Simulation summary

formula & symmetry & theory & result & experiment \\
\hline
monoclinic magnesium indium fluoride MgIn₂F₄ & C2/c, No. 15 & DFT (r2SCAN) & hole–LO-phonon Fröhlich coupling αh 3.38; polaronic binding energy of a hole 120 meV; effective LO phonon energy ħω_LO 33 meV & - \\
weberite Ca₂Sb₂O₇ & - & DFT (r2SCAN) & modulus of rigidity (G) 96.4 GPa; Young's modulus E 240 GPa; ν 0.24; calculated density 5.17 g/cm3; modulus of hydrostatic compression 155 GPa; universal elastic anisotropy (AU) 0.08 & bulk modulus 154.6 GPa (295 K, high-pressure X-ray diffraction to 9.23 GPa) \\
KCN & Pmmn & vdW-DF-cx & theoretical minimum direct band gap 5.43 eV & - \\
rhombohedral MoS₂(0001)/rhombohedral KHoS₂(0001) junction & - & r2SCAN+rVV10 & ideal work of separation (W_sep) 0.31 J m-2; closest atomic contact across the interface 3.23 Å; interface dipole potential 2.65 eV & - \\